First-principles data

When cubic NbFe5 (F-43m) is calculated with DFT (r2SCAN), the R at λ = 450 nm is 51 %, the R at λ = 550 nm is 62 %, the R at λ = 633 nm is 62 % and the R at λ = 650 nm is 62 %. We ran DFT (r2SCAN) on CaMgGeO4 (Pnma) (at 300 K) and found that its phononic part of the thermal conductivity for heat flow along the crystallographic a axis is 5.1 W m⁻¹ K⁻¹, its b-axis lattice thermal conductivity is 7.4 W m⁻¹ K⁻¹ and its κph ∥ c is 8.0 W m⁻¹ K⁻¹. When monoclinic Sr2GaGeP (P2_1/m) is calculated with r2SCAN+rVV10, the closest Ga–P contact distance is 2.28 Å, the closest Ga–Ge contact distance is 2.51 Å and the closest Sr–P contact distance is 2.93 Å. When trigonal BaZrTeO6 (P-31c) is calculated with DFT (r2SCAN), the vibrational Helmholtz energy A_vib at 50 K is 66 meV atom⁻¹, the vibrational Helmholtz energy A_vib at 100 K is 63 meV atom⁻¹, the vibrational Helmholtz energy A_vib at 200 K is 52 meV atom⁻¹, the vibrational Helmholtz energy A_vib at 298 K is 34 meV atom⁻¹, the vibrational Helmholtz energy A_vib at 600 K is -59 meV atom⁻¹ and the vibrational Helmholtz energy A_vib at 1000 K is -237 meV atom⁻¹. When monoclinic Ga (elemental gallium) (C2/m) is calculated with DFT (r2SCAN), the average Bader volume per Ga atom is 18.1 Å^3. We ran DD-r2SCANH with spin-orbit coupling on tetragonal CuCd2InS4 (I-42m) and found that its calculated band gap Eg is 1.59 eV. When electrons in MgNb2O4 (Pbcm) is calculated with r2SCAN + SOC, the Seebeck coefficient S at T = 900 K and doping concentration 1e+18 cm⁻³ is -766 μV/K, the Seebeck coefficient S at T = 900 K and doping concentration 1e+19 cm⁻³ is -569 μV/K, the Seebeck coefficient S at T = 900 K and doping concentration 1e+20 cm⁻³ is -371 μV/K and the Seebeck coefficient S at T = 900 K and doping concentration 1e+21 cm⁻³ is -179 μV/K. We ran r2SCAN+rVV10 on the tetragonal zirconia-type ZrO2(101)–Tl(0001) interface (remark: this method failed a lab check: a work of adhesion's change between two substrates) and found that its ideal work of separation (W_sep) is 0.47 J/m2, its adhesion work (no more than twice the surface energy of the metal) is 0.47 J/m2 and its wetting angle is 90 degrees. We ran DFT (r2SCAN) on tetragonal Ca2YSnN (P4/mmm) and found that its R at λ = 450 nm is 37 %, its R at λ = 550 nm is 37 %, its R at λ = 633 nm is 36 % and its R at λ = 650 nm is 36 %. We ran DFT (PBEsol) on monoclinic ZrGe2Si3N8 (Cc) and found that its atomic volume is 12.2 Å3/atom. We ran DFT (r2SCAN) on tetragonal La2NiZn3Ga4 (P-4m2) and found that its atomic volume is 19.0 Å3/atom. When monoclinic La8Sc2In (C2/m) is calculated with DFT (r2SCAN) (remark: metallic, and in good metals electrons carry most of the heat), the Pugh ratio (K/G) is 1.58, the longitudinal wave velocity is 3.05 km s⁻¹, the transverse sound velocity is 1.79 km s⁻¹, the Debye velocity is 1.98 km s⁻¹, the Debye temperature (ΘD) is 183 K and the minimal lattice thermal conductivity (k_min) is 0.35 W m⁻¹ K⁻¹. When trigonal Th2As2Se (P-3m1) is calculated with mBEEF, the atomic volume is 27.0 Å3/atom. When a N-on-S substitution (NS) in tetragonal Sr4Se3S (P4/mmm) is calculated with r2SCAN+rVV10 with HSE06 band edges, the E_ZPL (electron capture, initial charge 0) is 1.60 eV, the relaxation energy for electron capture in charge state 0 is 0.73 eV, the avg. phonon energy (e⁻ capture at q = 0) is 17 meV, the lower-bound Huang-Rhys factor for capture of an electron by the defect with charge 0 is 42.5, the classical electron capture barrier for charge state 0 is 0.26 eV and the emission peak energy for radiative electron capture in charge state 0 is 0.87 eV. We ran r2SCAN + SOC on Sr2TeS (R-3m) and found that its intrinsic Seebeck coefficient at 900 K with DOS scattering is -144 μV/K. When NaLiCe2S4 (Imma) is calculated with DFT (r2SCAN), the electron effective mass for density of states calculations is 0.77 m_e, the effective conduction band density of states (300 K) is 1.7e+19 cm^-3, the splitting between the lowest CB and the next like-spin CB is 0.00 eV, the separation between Ec↑ and Ec↓ is 0.21 eV, the valence-band density-of-states effective mass is 17 m_e and the 300 K effective density of valence-band states NV is 1.7e+21 cm^-3. We ran r2SCAN+rVV10 on monoclinic HgGaAlSe2S2 (C2) and found that its Vzz(Ga) is 1.74 ×10²¹ V/m², its ηQ(Ga) is 0.72, its Ga quadrupolar coupling constant CQ (absolute value) is 7.20 MHz, its highest pure quadrupole resonance frequency of gallium is 3.90 MHz, its Vzz(Al) is -0.72 ×10²¹ V/m² and its ηQ(Al) is 0.97. We ran DFT (r2SCAN) on hexagonal NiGa (P6/mmm) and found that its bare Drude plasma energy is 5.60 eV, its smallest eigenvalue of the unscreened plasma frequency tensor is 3.08 eV, its lowest plasmon frequency is 14.75 eV, its quasi-static Q_LSPR (−ε1/ε2) at 633 nm is 0.42, its solar absorptance αs (opaque) is 36 % and its visible transmittance T_vis at a film thickness of 10 nm is 29 %. When tetragonal MgCdSi2P4 (I-4) ((001) plane strained biaxially by -2.4%) is calculated with DFT (PBEsol) (remark: without LO-TO splitting), the highest phonon wavenumber at q = 0 (without LO–TO splitting) is 485 cm-1. When Sr4V4O11 (C2) is calculated with r2SCAN, with HSE06's ε∞, the maximum zone-center phonon frequency with LO-TO splitting is 920 cm-1 and the static birefringence is 0.677. When orthorhombic Cu2Al (Cmcm) is calculated with DFT (r2SCAN), the copper 3d occupation number per atom is 9.7, the occupied Cu 3d band centre relative to EF is -3.69 eV, the aluminum 3p occupation number per atom is 2.7 and the occupied Al 3p band centre relative to EF is -4.25 eV. We ran PET-OMAD-S (machine-learned potential) on tetragonal ZrHfO4 (I4_1/a) and found that its elastic constant C44 is 34.97 GPa, its largest normal-mode wavenumber at the simulation cell's Brillouin-zone center is 690.2 cm-1 and its Voigt-Reuss-Hill Poisson ratio ν_VRH is 0.316. We ran hybrid DFT (HSE06) on monoclinic Ag4Zn6F19 (C2) and found that its calculated band gap Eg is 0.18 eV. When cubic Sn(SeO3)2 (stannic selenite) (Pa-3) is calculated with DFT (r2SCAN), the rate of change of the top mode's frequency with pressure is 1.4 cm-1/GPa, the mode Grüneisen parameter of the highest-frequency phonon is 0.07, the lowest mode gamma of vibrations at 50 cm-1 or higher is -0.6 and the elastic bulk modulus is 41 GPa. When orthorhombic CaLaRh2Al (Imm2) is calculated with DFT (r2SCAN), the 11 component of the elastic stiffness tensor in Voigt notation is 148 GPa, the 12 component of the elastic stiffness tensor in Voigt notation is 69.9 GPa, the 13 component of the elastic stiffness tensor in Voigt notation is 65.0 GPa, the 22 component of the elastic stiffness tensor in Voigt notation is 149 GPa, the 23 component of the elastic stiffness tensor in Voigt notation is 41.5 GPa and the 33 component of the elastic stiffness tensor in Voigt notation is 115 GPa. When orthorhombic Ti2BiSb3 (Fmm2) ((001) plane strained biaxially by +1%) is calculated with r2SCAN+rVV10, the N(E) within ~0.2 eV of EF is 0.304 states/eV per atom. When monoclinic PbH2F6 (C2/c) is calculated with r2SCAN + SOC, the r2SCAN Eg w/ SOC is 2.99 eV. We ran vdW-DF-cx on tetragonal Zn2InSb2 (I4/mmm) ((110) plane strained biaxially by +2.4%) and found that its N(E) within ~0.2 eV of EF is 0.342 states/eV per atom, its E_strain is 2.449 meV atom⁻¹ and its average in-plane normal stress (+ tensile, − compressive) is 0.765 GPa. When orthorhombic C6H5I2N (P2_12_12_1) ((010) plane strained biaxially by +1%) is calculated with rVV10, the atomic volume is 14.2 Å3/atom. In the lab, unstrained C6H5I2N (P212121) shows a volume of 14.58 Å³/atom (200 K, diffraction). We ran DFT (PBEsol) on orthorhombic TaRh (Cmcm) and found that its minimum optical phonon frequency ω_min at the Γ point (imaginary modes negative) is 89.37 cm-1. When SrRhSi (P4/nmm) is calculated with DFT (PBEsol), the compression modulus is 39 GPa. We ran DFT (r2SCAN) on TaNb3In (C2/m) and found that its L* is 80, its CIE 1976 a* coordinate is 0.00, its CIELAB b* is 4 and its CIELAB chroma C* is 4.